Computed values

Q: What does r²SCAN + spin-orbit coupling give for CrNiPd4 (C2/m)?
A: The spin magnetisation is 0.18 T.

Q: What does r2SCAN give for Al9Si2O16(BO3) (Cm)?
A: The elastic constant (C44) is 111 GPa, the elastic constant (C55) is 82.1 GPa, the elastic constant (C66) is 81.8 GPa, the elastic constant (C15) is -13.9 GPa, the elastic constant (C25) is 1.9 GPa and the elastic constant (C35) is -9.7 GPa.

Q: What does r2SCAN give for SrCaY2 (P4mm)?
A: The width of hyperbolic range is 0.00 eV and the mean interband ε2 from 800 to 2500 nm is 34.

Q: What does r2SCAN give for LaIrSn (P-62m)?
A: The elastic constant (C11) is 152 GPa, the elastic constant (C12) is 89.4 GPa, the elastic constant (C13) is 87.2 GPa, the elastic constant (C33) is 183 GPa and the elastic constant (C44) is 48.9 GPa.

Q: What does r²SCAN+rVV10 give for Sr2BiSnS5 (Cmc21)?
A: The electrons per atom (filled shells, Bi 6s) is 2.0, the band centre from the Fermi level (filled shells, Bi 6s) is -11.63 eV, the electrons per atom (filled shells, Bi 6p) is 2.2, the electrons per atom (filled shells, Sn 5s) is 1.4, the band centre from the Fermi level (filled shells, Sn 5s) is -8.17 eV and the electrons per atom (filled shells, Sn 5p) is 2.0.

Q: What does r²SCAN with HSE06 band edges give for Li_{Sr} in Sr2CaMoO6 (P21/c) (at the chemical potential limit most favorable to the defect)?
A: The formation energy with Fermi level in mid gap is 1.49 eV.

Q: What does r²SCAN+rVV10 give for C14H14CoN2O4 (P-1)?
A: The shear modulus is 8.7 GPa, the Young's modulus is 22.8 GPa, the Poisson ratio is 0.31, the density is 1.68 g/cm³, the hydrostatic bulk modulus is 14.2 GPa and the universal anisotropy index is 17.

Q: What does r²SCAN+rVV10 give for Rb8Br5Cl3 (R-3m)?
A: The nearest neighbours (Rb–Cl) is 3.31 Å and the nearest neighbours (Rb–Br) is 3.37 Å.

Q: What does r2SCAN give for Ca5Ga2 (C2/c)?
A: The net magnetic moment is 0.00 μB per atom.

Q: What does r²SCAN+rVV10 give for Li2MgF4 (P4122)?
A: The calculated band gap is 8.70 eV.

Task: estimate the r²SCAN+rVV10 with HSE06 band edges result for Cd_{Te} in Cd3BeTe4 (I-42m).
Answer: emission width at 300 K (electron capture at charge +1) 0.44 eV

Task: estimate the r²SCAN+rVV10 result for C6H7ClO3 (Pnma).
Answer: mean Bader basin volume (C) 9.2 Å³, mean Bader basin volume (H) 4.9 Å³, mean Bader basin volume (O) 15.3 Å³ and mean Bader basin volume (Cl) 33.4 Å³

Task: estimate the r²SCAN+SOC result for Pb4SnS3Se2 (Imm2) (-3% biaxial strain in the (100) plane).
Answer: volume 26.2 Å³ per atom

Q: What does r2SCAN give for BaCuAl (P213)?
A: The plasma frequency is 1.61 eV, the rms Fermi velocity is 3.52 ×10⁵ m/s and the resistivity times mean free path is 70.8 ×10⁻¹⁶ Ω m².

Task: estimate the r²SCAN+rVV10 shifted to the HSE06 gap result for Rb3MgBr5 (I4/mcm).
Answer: refractive index at 589 nm (across c) 1.70 and refractive index at 589 nm (along c) 1.71

Q: What does LDA give for AgSn2Te3 (Immm) (+3% uniaxial strain along [010], other dimensions held)?
A: The density of states within about 0.2 eV of the Fermi level is 0.380 states/eV per atom, the energy relative to the unstrained cell is 8.771 meV/atom and the uniaxial stress, positive in tension is 3.150 GPa.

Q: What does r2SCAN give for Sc3MgPd4 (I4/mmm)?
A: The states at the Fermi level per eV per atom of its element (Sc 3d) is 0.70 and the states at the Fermi level per eV per atom of its element (Pd 4d) is 0.18.

Task: estimate the r²SCAN+rVV10 shifted to the HSE06 gap result for C9H15NOS (P-1).
Answer: refractive index at long wavelengths 1.71, electronic permittivity 2.93, refractive index at 589 nm 1.74, birefringence at long wavelengths 0.171, birefringence at 589 nm 0.190 and Abbe number 35

Q: What does r2SCAN give for CsCoC4O4 (I-4)?
A: The electron mass (in the ab plane) is 2.3 m_e and the electron mass (along c) is 2.4 m_e.

Task: estimate the PBEsol result for Ca2Al3 (Immm).
Answer: volume 24.0 Å³ per atom

Q: What does DD-RSH-CAM give for interstitial O in rutile SnO2 (P42/mnm)?
A: The zero phonon line (electron capture at charge +1) is 2.23 eV, the relaxation energy (electron capture at charge +1) is 1.73 eV, the mean phonon energy (electron capture at charge +1) is 105 meV and the classical barrier to nonradiative capture (electron capture at charge +1) is 0.04 eV.

Q: What does LDA give for hexagonal germanium(IV) oxide ((0001) in-plane biaxial strain of -1.5%)?
A: The volume is 12.2 Å³ per atom.
Measurements on unstrained GeO2 (P3221) find a volume of 13.53 Å³/atom (diffraction).

Q: What does r2SCAN give for Ca2Mg2Zn (Cmc21)?
A: The shear modulus is 14.0 GPa, the Young's modulus is 36.3 GPa, the Poisson ratio is 0.30, the density is 2.40 g/cm³, the hydrostatic bulk modulus is 28.9 GPa and the universal anisotropy index is 2.7.

Task: estimate the r²SCAN+U result for TlCeIn2Br6 (R3).
Answer: volume 40.0 Å³ per atom